Simulation summary

Within HSE06+BSE, CdPbF₄ (P4/mmm) is found to have an exciton binding energy (lowest direct state) of 0.598 eV, a lowest optically allowed excitonic transition energy of 4.533 eV and a refractive index n at 589 nm with electron-hole interaction of 1.880.
LuCl₃ (P6₃/m) was studied in HSE06+BSE (remark: doubtful), where its exciton binding energy (lowest direct state) equals 0.666 eV and its refractive index n at 589 nm with electron-hole interaction equals 2.087.
Within HSE06+BSE, Sr2LaTaO6 (R-3) (remark: doubtful) is found to have an exciton binding energy (lowest direct state) of 1.040 eV, a lowest optically allowed excitonic transition energy of 4.675 eV, an E_onset (α = 10 μm⁻¹) of 4.661 eV, an optical reflectance for 589 nm light of 12.27 % and an index of refraction n for 589 nm light of 2.078.
Within G0W0+BSE, BaSrYAsO6 (F-43m) is found to have an exciton binding energy (lowest direct state) of 0.560 eV and a refractive index n at 589 nm with electron-hole interaction of 2.021.
LiN3 (R-3m) (+3.38% shear strain between [0001] and [1-100]) was studied in G0W0+BSE, where its exciton binding energy (lowest direct state) equals 3.157 eV and its refractive index n at 589 nm with electron-hole interaction equals 1.700.
elpasolite GaKCs₂F₆ was studied in HSE06+BSE, where its exciton binding energy (lowest direct state) equals 1.824 eV, its lowest optically allowed excitonic transition energy equals 7.321 eV and its refractive index n at 589 nm with electron-hole interaction equals 1.563.
KPF₆ (R3̄) (under +5.4% shear between [0001] and [112̄0]) was studied in G0W0+BSE, where its exciton binding energy (lowest direct state) equals 3.047 eV, its lowest optically allowed excitonic transition energy equals 10.75 eV and its refractive index n at 589 nm with electron-hole interaction equals 1.379.
Within HSE06+BSE, LuLiCl₄ (I4₁/a) (remark: doubtful) is found to have an exciton binding energy (lowest direct state) of 1.160 eV, a lowest optically allowed excitonic transition energy of 5.114 eV, an E_onset (α = 10 μm⁻¹) of 5.062 eV, an optical reflectance for 589 nm light of 9.752 % and an index of refraction n for 589 nm light of 1.908.
SbCl₃ (Ama2) was studied in HSE06+BSE, where its exciton binding energy (lowest direct state) equals 0.671 eV, its lowest optically allowed excitonic transition energy equals 3.362 eV and its refractive index n at 589 nm with electron-hole interaction equals 2.278.
In experiments on unstrained SiO2 (quartz, P3121), the refractive index is 1.54 (rounded). In experiments on unstrained SiO2 (α-quartz, P3121), the exciton binding energy is 0.6 eV (single crystal, approximate, absorption edge minus first exciton peak). Within HSE06+BSE, SiO₂ (Ibam) (-3.6% uniaxial deformation along [100]) is found to have an exciton binding energy (lowest direct state) of 1.097 eV and a refractive index n at 589 nm with electron-hole interaction of 1.610.
HfAg₃F₇ (R3m) was studied in HSE06+BSE, where its exciton binding energy (lowest direct state) equals 1.388 eV and its lowest optically allowed excitonic transition energy equals 2.406 eV.
Experiment gives PbTiO3 (P4mm) a refractive index of 2.668 (ceramic, at 633 nm, 300 K, ellipsometry). PbTiO3 (P21/m) was studied in HSE06+BSE, where its exciton binding energy (lowest direct state) equals 0.395 eV, its lowest optically allowed excitonic transition energy equals 3.681 eV and its refractive index n at 589 nm with electron-hole interaction equals 2.492.